β-KBiSe2 (at 300 K) was studied in r2SCAN+rVV10, where its median mean free path Λ of thermal energy carriers equals 7.6 nm, its median phonon group velocity (heat-carrying modes) equals 1.6 km/s and its median relaxation time of heat-carrying phonons equals 5.3 ps.
Co6 F11 O1 in Amm2 was studied in r2SCAN+U, where its average electron effective mass equals 14.00 mₑ.
Within r2SCAN meta-GGA, the 99Ru Mössbauer spectrum of ruthenium copper phosphide (Ru6CuP4) in P-6m2 is found to have a site-averaged isomer shift δ_IS (rel. to Ru metal) of -0.44 mm/s.
nickel copper silicide (Ni3CuSi6) in R-3m was studied in r2SCAN meta-GGA, where its plasma frequency ω_p equals 5.62 eV, its Fermi-surface rms average of v_F equals 9.95 ×10⁵ m/s, its product of electrical resistivity ρ and carrier mean free path λ equals 15.7 ×10⁻¹⁶ Ω m², its lowest plasma frequency ω_p equals 3.12 eV, its maximum plasma frequency equals 6.52 eV and its ρ × λ (best axis) equals 11.7 ×10⁻¹⁶ Ω m².
CuGa2 on Ga2AsSb(110) was studied in r2SCAN with HSE06 band edges (remark: this method failed its lab check), where its n-type Schottky barrier height equals 0.27 eV and its p-type Schottky barrier height equals 0.14 eV.
the Pt(111) (Fm-3m)/YbIn(111) (Pm-3m) interface was studied in r2SCAN+rVV10, where its ideal work of separation equals 3.62 J m-2, its shortest nearest-neighbor distance across the interface equals 2.73 angstrom and its ΔΦ (Pt relative to YbIn) equals 3.24 eV.
barium silver scandium sulfide (BaAgScS3) in Pnma was studied in r2SCAN meta-GGA, where its first-neighbor distance r(Ag–S) equals 2.50 angstrom, its first-neighbor distance r(Sc–S) equals 2.55 angstrom and its first-neighbor distance r(Ba–S) equals 3.13 angstrom.
The (20-1) face of chromium vanadium sulfide (Cr2VS4) in C2/m (S-terminated, with Cr beneath, from the bulk band edges) was studied in HSE06 hybrid DFT, where its valence band maximum below the vacuum level equals 5.9 eV.
Within DFT-LDA, the (001) face of rubidium iron sulfide (RbFeS2) in C2/c (7.2 Å film) is found to have a net spin moment of 0.6 μB per atom.
Conduction electrons in calcium magnesium bismuth antimonide (Ca2MgBiSb) in Cmc21 was studied in r2SCAN + spin-orbit coupling (remark: The undoped crystal's own electrons and holes change the coefficient by 10 μV/K or more up to 10¹⁹ per cm³ at 600 K and up to 10¹⁹ at 900 K, and the second set's often at heavier doping and lower temperature too. Those values hang on the gap, and on giving electrons and holes the same relaxation time. r2SCAN usually makes a gap too narrow. HSE06 gives these bands a gap of 0.35 eV), where its Seebeck coefficient at 600 K and a carrier concentration of 1e+18 cm⁻³ equals -116 uV/K, its Seebeck coefficient at 600 K and a carrier concentration of 1e+19 cm⁻³ equals -270 uV/K and its Seebeck coefficient at 600 K and a carrier concentration of 1e+20 cm⁻³ equals -116 uV/K.
Within the bands' velocities (r2SCAN, with PBEsol's spin-orbit correction), CsCl-type HfOs is found to have a plasma energy ħω_p calculated with r2SCAN, including any SOC shift of 3.71 eV.
intermetallic Pd2CuIn in P4/mmm was studied in r2SCAN meta-GGA, where its volume-normalized absorption cross section of a small nanosphere in water (400–700 nm) equals 21 μm²/μm³ and its volume-normalized absorption cross section of a small nanosphere in water (700–1350 nm) equals 4.4 μm²/μm³.
Within PET-OMat-S+D3(BJ) (machine-learned potential), Bi2S3 in R-3c is found to have a mean phonon thermal conductivity κ_ph at a temperature of 300 K of 1.578 W/(m K), a κ_lat ⊥ c at 300 K of 1.570 W/(m K), a c-axis κ_lat at 300 K of 1.595 W/(m K) and a Tr(κ_L)/3 at 300 K with zero isotopic mass variance of 1.580 W/(m K). Experiment gives Bi2S3 (Pnma) a thermal conductivity of 2 W/(m K) and a thermal conductivity of 0.87 W/(m K) (polycrystal, 295 K).
Within DFT (PBEsol), intermetallic Ta2Al3 in Fdd2 is found to have a volume per atom of 16 Å3/atom.
intermetallic La2Zn3Al6 in P-62m was studied in r2SCAN meta-GGA, where its volume-normalized absorption cross section of a small nanosphere in water (400–700 nm) equals 9.4 μm²/μm³ and its volume-normalized absorption cross section of a small nanosphere in water (700–1350 nm) equals 2.8 μm²/μm³.
intermetallic SrMg4Ga2 in Cmmm was studied in r2SCAN meta-GGA, where its incompressibility equals 43 GPa.